Simulation summary

* Ti in P6/mmm, #191: PET-OMAD-S (machine-learned potential) entropy (298.15 K) 30.18 J/(mol K) [expt.: Ti (α, P63/mmc): standard entropy = 30.63 J/(mol K) (298 K)]
* CuS2 in Pa-3: PET-OMAD-S (machine-learned potential) wavenumber of the lowest-lying optical phonon at the Brillouin zone centre (negative if imaginary) 101.6 cm-1, orientation-averaged linear thermal expansion coefficient α_L(300 K) 13.99 ×10⁻⁶ K⁻¹, thermodynamic Grüneisen parameter γ_th at 300 K 1.593, heat capacity C_p at 300 K 69.24 J/(mol K), entropy (298.15 K) 88.71 J/(mol K)
* B2 IrAl in Pm-3m: DFT-PBEsol orientation-averaged linear thermal expansion coefficient α_L(300 K) 7.703 ×10⁻⁶ K⁻¹, thermodynamic Grüneisen parameter γ_th at 300 K 2.071, heat capacity C_p at 300 K 45.44 J/(mol K), entropy (298.15 K) 54.48 J/(mol K)
* akimotoite (MgSiO3), at 9 gigapascals: PET-OMAD-S (machine-learned potential) wavenumber of the lowest-lying optical phonon at the Brillouin zone centre (negative if imaginary) 299.4 cm-1, orientation-averaged linear thermal expansion coefficient α_L(300 K) 5.244 ×10⁻⁶ K⁻¹, linear thermal expansivity normal to the c-axis at 300 K 5.298 ×10⁻⁶ K⁻¹, linear thermal expansivity along c at 300 K 5.136 ×10⁻⁶ K⁻¹, thermodynamic Grüneisen parameter γ_th at 300 K 1.227, heat capacity C_p at 300 K 77.65 J/(mol K) [expt.: MgSiO3 (R-3) at ambient pressure: linear thermal expansion coefficient = 8.13 10⁻⁶/K (298 to 876 K, X-ray cell volumes), heat capacity = 77 J/(mol K) (300 K, smoothed fit to three published calorimetric data sets); MgSiO3 (enstatite, Pbca) at ambient pressure: Grüneisen parameter = 1.23 (300 K); MgSiO3 (ilmenite, R-3) at ambient pressure: linear thermal expansion coefficient = 10 10⁻⁶/K (along c, 298 to 876 K)]
* CsAgO in Cmcm, element: Cs: r2SCAN, harmonic band-edge frequency ratio f_upper/f_lower of the first phononic bandgap calculated with r2SCAN (1 if no gap exists) 1.4, zero-point energy (r2SCAN) 31.7 meV per atom, lattice vibrational entropy (r2SCAN, T = 298 K) 129.6 J/(mol K), constant-volume heat capacity at 298 K (r2SCAN, harmonic approximation) 68.1 J/(mol K), mean vibration frequency of cesium atoms with the r²SCAN meta-GGA 53 cm-1
* OsBeGe in I4mm, #107, element: Ge: a learned potential, harmonic, at constant volume, on a structure that the potential relaxed and DFT didn't harmonic heat capacity at 298 K by a learned potential 63.9 J/(mol K)
* Li3PS4 in P-43m, #215, temperature: 300: PET-MAD, anharmonic (SCPH), at 300 K, on a structure that the potential relaxed and DFT didn't equilibrium volume at 300 K (SCPH, MLIP) 27.41 Å^3/atom, S_vib (300 K, SCPH, MLIP) 200.8 J/(mol K)
* MgZn2SSe2 in I-4m2: PET-OMAD-S (machine-learned potential) wavenumber of the lowest-lying optical phonon at the Brillouin zone centre (negative if imaginary) 60.30 cm-1, orientation-averaged linear thermal expansion coefficient α_L(300 K) 6.597 ×10⁻⁶ K⁻¹, thermodynamic Grüneisen parameter γ_th at 300 K 0.691, heat capacity C_p at 300 K 139.20 J/(mol K), entropy (298.15 K) 200.22 J/(mol K)
* B1 HfC: DFT-PBEsol orientation-averaged linear thermal expansion coefficient α_L(300 K) 5.340 ×10⁻⁶ K⁻¹, thermodynamic Grüneisen parameter γ_th at 300 K 1.601, heat capacity C_p at 300 K 37.90 J/(mol K), entropy (298.15 K) 38.80 J/(mol K) [expt.: linear thermal expansion coefficient = 6.6 10⁻⁶/K (fcc), heat capacity = 34.4 J/(mol K) (298.15 K), standard entropy = 41.21 J/(mol K) (298 K)]
* MoVC2 in P-3m1: PET-OMAD-S (machine-learned potential) entropy (298.15 K) 58.68 J/(mol K)
* perovskite HoTiO3, element: O: r2SCAN, harmonic band-edge frequency ratio f_upper/f_lower of the first phononic bandgap calculated with r2SCAN (1 if no gap exists) 1, zero-point energy (r2SCAN) 61.1 meV per atom, lattice vibrational entropy (r2SCAN, T = 298 K) 100.5 J/(mol K), mean vibrational frequency of the oxygen atoms calculated with r2SCAN 406 cm-1, O-sublattice mean force constant at the r2SCAN level 168 N/m, 1D u_rms(O) at 0 K (r2SCAN) 0.0547 Å
* hcp Sc: DFT-PBEsol wavenumber of the lowest-lying optical phonon at the Brillouin zone centre (negative if imaginary) 135.8 cm-1, orientation-averaged linear thermal expansion coefficient α_L(300 K) 8.882 ×10⁻⁶ K⁻¹, thermodynamic Grüneisen parameter γ_th at 300 K 0.874, heat capacity C_p at 300 K 25.10 J/(mol K), entropy (298.15 K) 34.01 J/(mol K) [expt.: linear thermal expansion coefficient = 10 10⁻⁶/K, Grüneisen parameter = 1.17, heat capacity = 25.2 J/(mol K) (293 K), standard entropy = 34.6 J/(mol K) (298.15 K, evaluated compilation)]
* L12 ScPd3 in Pm-3m: DFT-PBEsol wavenumber of the lowest-lying optical phonon at the Brillouin zone centre (negative if imaginary) 140.1 cm-1, orientation-averaged linear thermal expansion coefficient α_L(300 K) 11.14 ×10⁻⁶ K⁻¹, thermodynamic Grüneisen parameter γ_th at 300 K 2.155, heat capacity C_p at 300 K 98.80 J/(mol K), entropy (298.15 K) 138.72 J/(mol K)
* LaZn2Sn2 in I4/mmm, #139: PBEsol, harmonic upper bound over lower bound of the lowest phononic bandgap from DFT-PBEsol (taken as 1 without a gap) 1.49, ZPE (PBEsol) 20.4 meV per atom, vibrational contribution to the entropy at T = 298 K from DFT-PBEsol 221.5 J/(mol K)
* LaScO3 in P-6m2: DFT-PBEsol entropy (298.15 K) 113.95 J/(mol K), ⟨ε_∞⟩ 4.006, long-wavelength refractive index n_∞ averaged over polarisation directions 2.002 [expt.: LaScO3 (Pnma): refractive index = 2.11 (film, ellipsometry at 400 nm)]
* BaOs4Sb12 skutterudite: PBEsol, quasi-harmonic to first order, at constant pressure, with the electrons' part, if any C_p at 300 K (PBEsol) 422 J/(mol K)
* La3Lu in Pm-3m, #221: PBEsol, quasi-harmonic to first order, at constant pressure, with the electrons' part, if any C_p at 300 K (PBEsol) 103.2 J/(mol K)
* α-cristobalite SiO2, at 6 gigapascals: DFT-PBEsol wavenumber of the lowest-lying optical phonon at the Brillouin zone centre (negative if imaginary) 89.83 cm-1, orientation-averaged linear thermal expansion coefficient α_L(300 K) 9.572 ×10⁻⁶ K⁻¹, thermodynamic Grüneisen parameter γ_th at 300 K 0.596, heat capacity C_p at 300 K 44.13 J/(mol K), entropy (298.15 K) 40.77 J/(mol K) [expt.: SiO2 (α-cristobalite, P41212) at ambient pressure: linear thermal expansion coefficient = 12.5 10⁻⁶/K (293 to 373 K), heat capacity = 44.2 J/(mol K), standard entropy = 43.4 J/(mol K) (298 K); SiO2 (α-quartz, P3121) at ambient pressure: Grüneisen parameter = 0.667 (293 K, from measured expansion, bulk modulus and heat capacity)]
* LiYS2 in R-3m, #166: DFT-PBEsol wavenumber of the lowest-lying optical phonon at the Brillouin zone centre (negative if imaginary) 165.2 cm-1, orientation-averaged linear thermal expansion coefficient α_L(300 K) 20.54 ×10⁻⁶ K⁻¹, linear thermal expansivity normal to the c-axis at 300 K 16.08 ×10⁻⁶ K⁻¹, linear thermal expansivity along c at 300 K 29.47 ×10⁻⁶ K⁻¹, thermodynamic Grüneisen parameter γ_th at 300 K 1.623, heat capacity C_p at 300 K 94.40 J/(mol K)
* KScO2 in R-3m, #166: PET-OMAD-S (machine-learned potential) wavenumber of the lowest-lying optical phonon at the Brillouin zone centre (negative if imaginary) 122.7 cm-1, orientation-averaged linear thermal expansion coefficient α_L(300 K) 13.09 ×10⁻⁶ K⁻¹, linear thermal expansivity normal to the c-axis at 300 K 12.35 ×10⁻⁶ K⁻¹, linear thermal expansivity along c at 300 K 14.58 ×10⁻⁶ K⁻¹, thermodynamic Grüneisen parameter γ_th at 300 K 1.553, heat capacity C_p at 300 K 84.52 J/(mol K)
* ErScWO6 in P312: PET-OMat, quasi-harmonic to first order, at constant pressure (on a structure that the potential relaxed and DFT didn't) heat capacity at constant pressure at 300 K by a learned potential 173.7 J/(mol K)
* Pt3Ga7 in Im-3m, #229: PBEsol, quasi-harmonic to first order, at constant pressure, with the electrons' part, if any C_p at 300 K (PBEsol) 246 J/(mol K)
* Ca3Au4Zn2Ga5 in Immm: PBEsol, quasi-harmonic to first order, at constant pressure, with the electrons' part, if any C_p at 300 K (PBEsol) 353 J/(mol K)
* Ca2SF2 in P-3m1, temperature: 300: PET-MAD, anharmonic (SCPH), at 300 K, on a structure that the potential relaxed and DFT didn't equilibrium volume at 300 K (SCPH, MLIP) 17.64 Å^3/atom, S_vib (300 K, SCPH, MLIP) 126.0 J/(mol K)